Simulation summary

compound, space group, case, lab value, functional, remark, result
Rb₅GaI₆, "C2/m, no. 12", -, -, r²SCAN+rVV10, -, first-neighbor distance r(Ga–I) 3.41 Å; first-neighbor distance r(Rb–I) 3.59 Å
CsMgSbBr₆, "P312, no. 149", at 3 GPa, -, BEEF-vdW, -, softest optical mode frequency at q = 0 (negative if unstable) -26.55 1/cm
CsNaTiO₃, "Cmcm, no. 63", "F dopant on an O site, site 8e at 0.29 0 0", -, DFT-HSE06, -, (0/+1) charge transition level above the VBM 4.44 eV; (0/+1) charge transition level below the CBM 0.72 eV
RuGa₂, "Fddd, no. 70", -, formation enthalpy -123 kJ/mol (by direct synthesis calorimetry), "BEEF-vdW, with its ensemble's spread", -, ΔH_f -0.37 eV per atom
CdIn2Se3S, P1, -, -, DFT-r2SCAN, -, r2SCAN band gap without spin-orbit coupling 1.55 eV
ordered Mg₁.₅Zn₃.₅Al, "R3̄m, no. 166", -, -, DFT-r2SCAN, -, aluminum electric field gradient (V_zz) -1.18 ×10²¹ V/m²; asymmetry parameter of the electric field gradient at Al 0.00; Al quadrupolar coupling magnitude 4.18 MHz; highest-frequency Al NQR line 1.25 MHz
MnNi₅Fe₂, "I4/mmm, no. 139", -2% biaxial strain in the (001) plane, -, DFT-r2SCAN, -, net spin moment 1.53 μ_B/atom
Ni₃Ag₆InSb, "Cm, no. 8", -, -, DFT-PBEsol, doubtful: the cell and its end members may not have kept one structure, excess enthalpy over a mechanical mixture of C2/m Ni₃Ag₆In₂ and C2/m Ni₃Ag₆Sb₂ -1.207 meV per atom
Ca₃AlBi₃, "Cmce, no. 64", -, -, r²SCAN+rVV10, -, E above hull 29 meV per atom; cohesive energy per atom 3.39 eV per atom; calculated density 5.77 g/cc; formation energy per atom including spin-orbit coupling -0.784 eV per atom
LiSrMnCl₆, "C2, no. 5", -, -, r²SCAN+U+rVV10, -, electron DOS mass m_de 4.1 mₑ; N_c at 300 K 2.1e+20 cm⁻³; energy separation to the opposite-spin conduction band minimum 2.73 eV; hole effective mass 4.3 mₑ; m_dh* 3.4 mₑ; valence band effective density of states N_v at 300 K 1.6e+20 cm⁻³
C12H10Cl2N2, P21/c, -, -, r²SCAN+rVV10, -, mean atoms-in-molecules (AIM) charge on C 0.19 e; mean atoms-in-molecules (AIM) charge on H 0.09 e; mean atoms-in-molecules (AIM) charge on N -1.29 e; mean atoms-in-molecules (AIM) charge on Cl -0.31 e
TiFeNiIr, Pmmm, -, -, DFT-r2SCAN, -, C11 334 GPa; C12 192 GPa; C13 165 GPa; C22 291 GPa; C23 163 GPa; C33 264 GPa
Cs2PuO2Cl4, C2/m, -, -, r²SCAN+rVV10, -, square root of the a-axis mean-square displacement of O at 298 K 0.167 Å; square root of the b-axis mean-square displacement of O at 298 K 0.231 Å; O c-axis RMS displacement at 298 K 0.171 Å; square root of the a-axis mean-square displacement of Cl at 298 K 0.168 Å; square root of the b-axis mean-square displacement of Cl at 298 K 0.162 Å; Cl c-axis RMS displacement at 298 K 0.174 Å
FrGdPo2, R-3m, -, -, DFT-HSE06, -, calculated smallest direct gap 1.75 eV
orthorhombic perovskite strontium hafnate, "Pnma, no. 62", "vacant O site, site 4c at 0.48 0.25 0.57, in the growth that favours it most", -, r²SCAN with HSE06 band edges, further charges may be stable, defect formation enthalpy with the Fermi energy at midgap -1.07 eV
MgCu₄In, "F4̄3m, no. 216", -, -, DFT-r2SCAN, -, "(1/ρ)(dρ/dT) at 300 K 0.36 % per K; volume resistivity at 77 K 1.6 uOhm cm; ρ_wire (8 nm, 300 K, best of three axes) 20 uOhm cm; 300 K current-weighted mean free path of conduction electrons 11 nm; Drude momentum relaxation time at 300 K 11 fs; κ_el at 300 K from the Wiedemann–Franz relation 82 W m⁻¹ K⁻¹"